r2SCAN+rVV10 run on Cu3GaS4 (I-42m) finished: volume = 17.7 Å³ per atom
DFT-PBEsol run on A15 Nb3Pt (Pm-3n) finished: volume = 16.9 Å³ per atom; vs experimental value: volume = 17.16 Å³/atom (diffraction)
DFT-r2SCAN run on Cu1 La1 O1 S1 (P4/nmm) finished: volume = 16.9 Å³ per atom; vs experimental value: volume = 17.00 Å³/atom (diffraction)
optB88-vdW run on Cd1 O1 (F-43m), P = 6 GPa finished: volume = 16.1 Å³ per atom; vs experimental value: Cd1 O1 (Fm-3m) at ambient pressure: volume = 12.95 Å³/atom (diffraction)